{"formula": "SrHfO₃", "sg": "R-3", "xc": "HSE06", "theoretical electronic band gap [eV]": 6.18, "expt.": "SrHfO3 (cubic perovskite, Pm-3m): band gap 6.1 eV"}
{"formula": "CrTi₃Sb₂(PO₄)₆", "sg": "P1", "xc": "HSE06", "theoretical minimum direct energy gap [eV]": 1.28, "theoretical E_g (with SOC) [eV]": 1.22}
{"formula": "PdNi2In", "sg": "P4/mmm", "xc": "HSE06", "remark": "doubtful: it relaxed to a cell whose proportions differ from the given one's by over 8%", "enthalpy of formation [eV atom⁻¹]": -0.34}
{"formula": "BiGaO₃", "sg": "R3c", "xc": "r²SCAN", "electronic part of the relative permittivity (ε_el)": 5.51, "frequency of the softest optical mode at the Brillouin-zone center [cm-1]": 81, "maximum zone-center phonon frequency with LO-TO splitting [cm-1]": 690, "average frequency ω_avg of the polar lattice vibrations [cm-1]": 135}
{"formula": "Sc3In3Ga2N8", "sg": "P2/m", "xc": "PBEsol", "K_0 [GPa]": 199}
{"formula": "Ca₅(BO₃)₃F", "sg": "Cm", "xc": "r²SCAN", "remark": "has imaginary modes", "min. phonon freq. (imag. as negative) [cm-1]": -26, "phonon cutoff frequency [cm-1]": 1372, "ω_LO,max at Γ [cm-1]": 1371}
{"formula": "HfNbCSn", "sg": "P-3m1", "xc": "WC", "N(E) within ~0.2 eV of E_F [states/eV per atom]": 0.357}
{"formula": "SrAlGeF", "sg": "P4/nmm", "case": "electrons", "xc": "HSE06+SOC", "peak thermoelectric power factor per relaxation time at 300 K [×10¹⁰ W/(m K² s)]": 3.7, "peak thermoelectric power factor per relaxation time at 600 K [×10¹⁰ W/(m K² s)]": 14, "peak thermoelectric power factor per relaxation time at 900 K [×10¹⁰ W/(m K² s)]": 27}
{"formula": "Ti₂ZrZn₃", "sg": "P4/mmm", "xc": "r²SCAN", "theoretical electronic band gap [eV]": 0.00}
{"formula": "C₁₂H₁₇ClO₃", "sg": "P-1", "xc": "r2SCAN+rVV10", "V/N [Å³/atom]": 8.4}
{"formula": "Tm₃Pt₄", "sg": "R-3", "xc": "r²SCAN", "V/N [Å³/atom]": 19.5}
{"formula": "GaN", "case": "hole carriers", "xc": "r2SCAN+SOC", "S at carrier concentration 1e+18 cm⁻³ and T = 600 K [uV/K]": 714, "S at carrier concentration 1e+19 cm⁻³ and T = 600 K [uV/K]": 516, "S at carrier concentration 1e+20 cm⁻³ and T = 600 K [uV/K]": 320, "S at carrier concentration 1e+21 cm⁻³ and T = 600 K [uV/K]": 141}
{"formula": "Ta2O5", "sg": "Cmcm", "xc": "r²SCAN", "elastic stiffness C11 [GPa]": 358, "elastic stiffness C12 [GPa]": 111, "elastic stiffness C13 [GPa]": 88.5, "elastic stiffness C22 [GPa]": 143, "elastic stiffness C23 [GPa]": 77.2, "elastic stiffness C33 [GPa]": 153}
{"formula": "VW", "sg": "Fd-3m", "case": "neutral C interstitial, 32-atom cell", "xc": "r²SCAN", "maximum change in position of a host atom [Å]": 0.358}
{"formula": "wurtzite-stannite Cu₂CdGeS₄", "xc": "r²SCAN", "c_V(298 K) [J g⁻¹ K⁻¹]": 0.412}
{"formula": "K₃I₂Br", "sg": "Immm", "xc": "HSE06", "theoretical electronic band gap [eV]": 5.01}
{"formula": "Rb₃La₂PuO₆", "sg": "C2/m", "xc": "r2SCAN+U", "enthalpy of formation [eV atom⁻¹]": -2.85}
{"formula": "C₃₆H₃₀N₄", "sg": "P-1", "xc": "r2SCAN+rVV10", "shear modulus μ [GPa]": 5.6, "Young's modulus of elasticity [GPa]": 14.3, "Poisson's ratio (μ)": 0.27, "mass density [g/cm3]": 1.30, "bulk modulus −V(∂P/∂V) [GPa]": 10.0, "universal elastic anisotropy index": 2.1}
{"formula": "AgGa(SO₄)₂", "sg": "C2/m", "case": "hole carriers", "xc": "r2SCAN+SOC", "remark": "The holes are so heavy that they may hop rather than move in bands, which the calculation assumes", "S at carrier concentration 1e+18 cm⁻³ and T = 300 K [uV/K]": 775, "S at carrier concentration 1e+19 cm⁻³ and T = 300 K [uV/K]": 577, "S at carrier concentration 1e+20 cm⁻³ and T = 300 K [uV/K]": 379, "S at carrier concentration 1e+21 cm⁻³ and T = 300 K [uV/K]": 181}
{"formula": "Cs₆PdSb₂", "sg": "R-3m", "xc": "r2SCAN+rVV10", "wavelength of the reflectance dip [nm]": 620, "reflectivity at the bottom of the spectral dip [%]": 24}
{"formula": "ferroelectric LiNbO3", "sg": "R3c", "xc": "r2SCAN0", "enthalpy of formation [eV atom⁻¹]": -2.83, "expt.": "formation enthalpy -1342 kJ/mol (rhombohedral, powder, 298 K, oxide melt solution calorimetry with thermochemical cycle)"}
{"formula": "Sb2F7", "sg": "P21/m", "case": "(011) surface, ending in half a plane of F over half a plane of F and F, from the bulk band edges", "xc": "r2SCAN+rVV10", "surface electron affinity [eV]": 4.23}
{"formula": "CsKPbCl₄", "sg": "I4mm", "xc": "r2SCAN+rVV10", "electron eff. mass (ab plane) [m_e]": 0.33, "electron effective mass along the c axis [m_e]": 5.3}
{"formula": "Zr₂AlGe₃", "sg": "Amm2", "xc": "r²SCAN", "enthalpy of formation [eV atom⁻¹]": -0.64}